DFT results

At the r²SCAN+rVV10 level, Y2OTe2 in #72 shows a shear modulus of 29.0 GPa, a Young's modulus of 76.6 GPa, a Poisson ratio of 0.32, a density of 6.01 g/cm³, a hydrostatic bulk modulus of 69.7 GPa and a universal anisotropy index of 1.5.
According to r2SCAN, TiAg3Au6 in #11 has an electrons per atom (filled shells, Ti 3d) of 2.9, a band centre from the Fermi level (filled shells, Ti 3d) of -2.07 eV, an electrons per atom (filled shells, Ag 4d) of 9.9, a band centre from the Fermi level (filled shells, Ag 4d) of -4.60 eV, an electrons per atom (filled shells, Au 5d) of 9.7 and a band centre from the Fermi level (filled shells, Au 5d) of -4.59 eV.
At the r2SCAN level, cubic MnZrF6 in #225 (biaxially strained by -1% in the (001) plane) shows a net moment of 0.6 μB per atom.
According to HSE06, Ru on In's site in bixbyite In2O3 in Ia-3 (site 8a at 0 0 0) has a zero phonon line (electron capture at charge +2) of 1.36 eV, a relaxation energy (electron capture at charge +2) of 0.64 eV, a mean phonon energy (electron capture at charge +2) of 73 meV, a lower bound on the Huang Rhys factor (electron capture at charge +2) of 8.9, a classical barrier to nonradiative capture (electron capture at charge +2) of 0.20 eV and an emission peak if radiative (electron capture at charge +2) of 0.72 eV.
According to r2SCAN, Y2Co2Ga3 in #12 has a field gradient Vzz (Y) of -7.15 ×10²¹ V/m², a field gradient's asymmetry (Y) of 0.49, a field gradient Vzz (Co) of -2.71 ×10²¹ V/m², a field gradient's asymmetry (Co) of 0.45, a quadrupole coupling size (Co) of 27.5 MHz and a highest NQR line (Co) of 5.78 MHz.
At the r2SCAN level, KCu2VS4 in #40 (remark: signs depend on the cell's orientation) shows an electrons' part of the Pockels coefficient (r23) of 1.90 pm/V, an electrons' part of the Pockels coefficient (r33) of 0.98 pm/V, an electrons' part of the Pockels coefficient (r42) of 1.48 pm/V, an electrons' part of the Pockels coefficient (r51) of -0.70 pm/V and an electrons' part of the Pockels coefficient (r13) of -0.84 pm/V.
In experiments on ZrCl4 (P2/c), the formation enthalpy is -980.5 kJ/mol (single crystal, 298 K). At the LDA level, ZrCl4 in #13 shows an energy of formation of -2.0 eV per atom.
At the r2SCAN level, Na2SO4-III shows an isochoric specific heat at 298 K of 0.866 J/(g K).
According to HSE06, a (110)-oriented surface of MgHf4Zn in #123 (d_slab = 8.9 Å) has a work function of 3.8 eV.
At the PBEsol level, CdZn5Te6 in Pmm2 shows a lowest optical phonon at the zone centre (negative if imaginary) of 33.04 cm⁻¹, a mean lattice thermal conductivity at 300 K of 8.427 W/(m K) and a mean lattice thermal conductivity at 300 K with a single isotope of each element of 8.619 W/(m K).
According to r²SCAN with HSE06 band edges, Mg_Zn in ZnSeO3 in #62 (defect formation energy minimized over growth conditions) has a formation energy with Fermi level in mid gap of 0.11 eV.
According to r2SCAN, SrPd2SbAs in I4/mmm has a volume of 22 Å³ per atom.
At the PET-OMAD-S+D3(BJ) (machine-learned potential) level, C10H6O6 in #15 (pressure: 6 GPa) shows a lowest optical phonon at the zone centre (negative if imaginary) of 86.99 cm⁻¹.
According to HSE06, hexagonal Co3N (biaxially strained by -0.5% in the (11-20) plane) has a density of states within about 0.2 eV of the Fermi level of 0.096 states/eV per atom, a spin polarisation near the Fermi level of 31.11 % and a largest spin moment on one atom of 1.473 μB.
At the r2SCAN level, ZrPdSi in #11 shows a volume of 16 Å³ per atom.
According to HSE06 + SOC, electrons in MgHg3Se4 in P-43m has a Seebeck coefficient at 300 K (doping 1e+18 per cm³) of -166 μV/K and a Seebeck coefficient at 300 K (doping 1e+19 per cm³) of -53 μV/K.
According to PBEsol, Ru2Al2Ge in #164 has an energy of formation of -0.4 eV per atom.
At the r²SCAN + SOC level, holes in Pb2TeO5 in #15 shows a Seebeck coefficient at 600 K (doping 1e+18 per cm³) of 746 μV/K, a Seebeck coefficient at 600 K (doping 1e+19 per cm³) of 548 μV/K, a Seebeck coefficient at 600 K (doping 1e+20 per cm³) of 351 μV/K and a Seebeck coefficient at 600 K (doping 1e+21 per cm³) of 165 μV/K.
As measured, BiNbO4 (P-1) has a volume of 13.55 Å³/atom (diffraction). According to r2SCAN, BiNbO4 in #13 has a volume of 13 Å³ per atom.
At the r2SCAN level, Ag2MgSiO4 in #82 (pressure: 4 GPa) shows a volume of 13 Å³ per atom.
According to r2SCAN, Y3NiZn in #69 has an absorption of a small sphere in water (400 to 700 nm) of 20 μm²/μm³ and an absorption of a small sphere in water (700 to 1350 nm) of 5.2 μm²/μm³.
At the r²SCAN+U level, Li7Mn5O12 in P-1 shows a mean Bader charge (Li) of 0.90 e, a mean Bader charge (Mn) of 1.85 e and a mean Bader charge (O) of -1.30 e.
At the r2SCAN level, NiPt4Zn5 in #123 shows an electrons per atom (filled shells, Ni 3d) of 9.1, a band centre from the Fermi level (filled shells, Ni 3d) of -1.73 eV, an electrons per atom (filled shells, Pt 5d) of 9.3, a band centre from the Fermi level (filled shells, Pt 5d) of -3.44 eV, an electrons per atom (filled shells, Zn 3d) of 10 and a band centre from the Fermi level (filled shells, Zn 3d) of -7.44 eV.
At the r2SCAN level, IrCuB in #43 shows a resistivity times mean free path along worst axis of 48.3 ×10⁻¹⁶ Ω m².